Calculated properties

Task: estimate the r2SCAN meta-GGA result for Lu3SiSe2 (01-13) (space group P-3m1, trigonal).
Answer: γ_surf 0.82 J/m2

Task: estimate the r2SCAN with spin–orbit coupling result for holes in Ti3O5(SeO3) (space group P1).
Answer: Seebeck coefficient at 900 K and a carrier concentration of 1e+18 cm⁻³ 794 μV/K, Seebeck coefficient at 900 K and a carrier concentration of 1e+19 cm⁻³ 596 μV/K, Seebeck coefficient at 900 K and a carrier concentration of 1e+20 cm⁻³ 397 μV/K and Seebeck coefficient at 900 K and a carrier concentration of 1e+21 cm⁻³ 198 μV/K

Task: estimate the HSE06 hybrid DFT result for an Al-site vacancy (VAl) in Al2ZnTe4 (space group I-4, tetragonal) (site multiplicity 2, Wyckoff letter b, coordinates 0, 0, 0.5) (remark: further charges may be stable).
Answer: (2+/3+) CTL above the VBM 0.20 eV, (2+/3+) CTL below the CBM 2.24 eV, (+/2+) CTL above the VBM 0.44 eV, (+/2+) CTL below the CBM 2.00 eV, (-/+) CTL above the VBM 0.53 eV and (-/+) CTL below the CBM 1.91 eV

Task: estimate the r2SCAN+rVV10 result for BiBa2Sb2 (space group P4/mbm, tetragonal).
Answer: DOS at the Fermi level 0.59 per eV per atom

Q: What does r2SCAN meta-GGA give for Mg3La2Ge6 (space group Cmcm, orthorhombic)?
A: The ⟨V_Bader⟩(La) is 23.7 Å3, the ⟨V_Bader⟩(Mg) is 6.9 Å3 and the ⟨V_Bader⟩(Ge) is 29.6 Å3.

Task: estimate the r2SCAN+rVV10 result for a neutral Se vacancy in Mn2NbSe6 (space group C2/m) (site 4i at 0.14 0 0.52, Se-rich).
Answer: defect formation energy without geometry optimisation 1.33 eV and variation of the total magnetic moment 1.8 μB

Q: What does DFT-LDA give for C26H10F4S4 (space group P21/c) (at 1.5 GPa) (remark: doubtful: the k-points may have missed a band edge, or a crossing of bands)?
A: The hole effective mass (harmonic mean over directions) is 4.265 m_0.

Task: estimate the HSE06 hybrid DFT result for PtTl2Cl6 (111) (space group Fm-3m, cubic) (film thickness 11.2 Å).
Answer: average nearest-neighbor distance 2.550 Å, vertical distance between the film's topmost and bottommost nuclei 8.466 Å and smallest interatomic separation 2.315 Å

Task: estimate the r2SCAN meta-GGA result for Sn2InFe3 (0001) (space group P6/mmm, hexagonal).
Answer: γ_surf 1.17 J/m2

Task: estimate the r2SCAN meta-GGA result for quartz-type GeO2.
Answer: Voigt–Reuss–Hill shear modulus 26.05 GPa, aggregate Young's modulus Y (VRH) 65.23 GPa, C11 64.09 GPa, C12 25.93 GPa, C13 28.71 GPa and C33 113.6 GPa
Experiment gives GeO2 (P3221) a C11 of 68.1 GPa (single crystal, Brillouin scattering), a C12 of 22 GPa (single crystal, Brillouin scattering), a C13 of 32 GPa (single crystal, Brillouin scattering) and a C33 of 118.8 GPa (single crystal, Brillouin scattering). Experiment gives GeO2 (amorphous, glass) a Young's modulus of 43.3 GPa. Experiment gives GeO2 (amorphous, vitreous) a shear modulus of 18.1 GPa (298 K).

Task: estimate the r2SCAN+DMFT at 600 K, paramagnetic result for V2Rh3O10 (space group P4_2/mnm, tetragonal) (double counting: following, bands: r2scan, kelvin: 600).
Answer: paramagnetic DMFT band gap 0.0 eV

Task: estimate the r2SCAN with spin–orbit coupling result for CrCoN2 (space group I-42d, tetragonal).
Answer: μ_orb of Co (spins ∥ c) 0.072 μB, μ_orb of Cr (spins ∥ c) -0.017 μB, orbital moment μL of Co for spins parallel to the a axis 0.068 μB and orbital moment μL of Cr for spins parallel to the a axis -0.018 μB

Task: estimate the DFT (PBEsol) result for Zn4CuCa (space group P-6m2, hexagonal).
Answer: rigidity modulus 38 GPa and modulus of elasticity 98 GPa

Task: estimate the r2SCAN meta-GGA result for Zn2Au6Cu (space group P4_2/mnm, tetragonal).
Answer: bare Drude plasma energy 7.62 eV, smallest principal Drude plasma energy ħω_p 7.30 eV, localized surface plasmon resonance quality factor −ε1/ε2 at 633 nm 3.3, absorptance averaged over the solar spectrum in the opaque limit 19 %, T_vis of a 10 nm film 48 % and width of the hyperbolic region 0.00 eV

Task: estimate the r2SCAN meta-GGA result for GaVTiC (space group P-3m1, trigonal).
Answer: interband imaginary permittivity ε″ at 3 eV 15 and interband imaginary permittivity ε″ at 5 eV 14

Q: What does r2SCAN meta-GGA give for VPrGe3 (space group P6_3/mmc, hexagonal)?
A: The ⟨V_Bader⟩(Pr) is 20.0 Å3, the ⟨V_Bader⟩(V) is 11.8 Å3 and the ⟨V_Bader⟩(Ge) is 21.8 Å3.

Q: What does r2SCAN+rVV10 with HSE06 band edges give for Zr at the La position (ZrLa) in CuLa3GeSe7 (space group P6_3, hexagonal)?
A: The (0/+) CTL above the VBM is 1.63 eV and the (0/+) CTL below the CBM is 0.52 eV.

Task: estimate the r2SCAN meta-GGA result for Ga3CuZr2 (space group Cm, monoclinic).
Answer: DOS at the Fermi level 0.33 per eV per atom

Q: What does MACE-MPA-0 (machine-learned potential) give for ordered BaAl1.5In0.5O4 (space group P3, trigonal)?
A: The lowest zone-center optical phonon frequency (negative if imaginary) is -65.60 cm-1.

Task: estimate the r2SCAN+rVV10 and r2SCAN result for Sr3GeO (space group Imma, orthorhombic).
Answer: electron Fröhlich parameter αe 0.448, electron polaron binding energy Ep 11 meV, electron polaron effective mass 0.16 m_0, Fröhlich coupling constant α for holes 0.435, polaron binding energy Ep (holes) 11 meV and hole polaron effective mass 0.14 m_0

Task: estimate the DFT-LDA result for In2GaAl2N5 (space group R3m) (-1% uniaxial strain along [1-100]).
Answer: calculated direct band gap 0.831 eV

Q: What does r2SCAN shifted to the HSE06 gap give for PuAcN3 (space group C2/m, monoclinic)?
A: The calculated E_onset − Eg is 0.14 eV, the lowest photon energy with direct absorption coefficient α_dir ≥ 10 μm⁻¹ is 2.39 eV, the α at 589 nm (direct transitions only) is 7.9 per μm and the theoretical maximum power conversion efficiency of a 0.5 μm thick solar cell from direct absorption is 25.4 %.

Q: What does HSE06 hybrid DFT give for Mn at the Mg position (MnMg) in NaCl-type MgSe (1 out of 27)?
A: The lattice parameter a is 5.466 Å, the doped-site bond distance d_avg, averaged over the 6 nearest neighbours is 2.733 Å and the lattice volume change on a per-atom basis is 0.013 %.

Q: What does r2SCAN meta-GGA give for Ni6CuAl5 (space group Immm)?
A: The Ni 3d projected DOS at the Fermi level (states/eV per Ni atom) is 0.56, the Cu 3d projected DOS at the Fermi level (states/eV per Cu atom) is 0.13 and the Al 3p projected DOS at the Fermi level (states/eV per Al atom) is 0.27.